Computed values

Sc4AsSe3 (Cmmm) / HSE / computed Eg 0.00 eV
Zn8SSe7 (P3m1) / HSE / computed Eg 2.43 eV
LaAlO₃ (C2/c) / r²SCAN / computed Eg 5.04 eV; vs experiment: LaAlO3 (R-3c): band gap 5.6 eV (single crystal, optical measurement)
1T-VSe2 (P-3m1) / HISS / computed Eg 0.00 eV